Simulation summary

Task: estimate the BLYP result for β-Na2S2.
Answer: cell volume per atom 23.7 Å3/atom
In the lab, Na2S2 (R-3m) shows a volume of 26.23 Å³/atom (diffraction).